Simulation summary

- Ga6Te4SeS, 2D sheet: BEEF-vdW calculated widest gap near the Fermi level 1.607 eV, calculated gap between filled and empty levels 1.607 eV
- monoclinic SrSnP2O8 (C2/m), Si at the P position, site fraction 1/6: HISS (remark: doubtful) calculated widest gap near the Fermi level 3.572 eV; vs measured: undoped SrSnP2O8 (phase not stated): optical gap = 3.76 eV (UV absorption edge, UV-Vis absorption)
- monoclinic lithium titanium oxide (Li4Ti5O12) (C2/c), Nb at the Ti position (site 1 of 3), site fraction 1/10: DFT-HSE06 (remark: doubtful: the k-mesh, or the interpolation on it, may be too coarse) calculated widest gap near the Fermi level 3.942 eV; vs measured: Li4Ti5O12 (alloy, Fd-3m): band gap = 3.14 eV (film, 295 K, spectroscopic ellipsometry)
- orthorhombic magnesium cadmium mercury telluride (MgCd2HgTe4) (Amm2), neutral Te vacancy (next to 2 Cd and 2 Mg), 32-site supercell: DFT (LDA) calculated widest gap near the Fermi level 0.646 eV, calculated gap between filled and empty levels 0.646 eV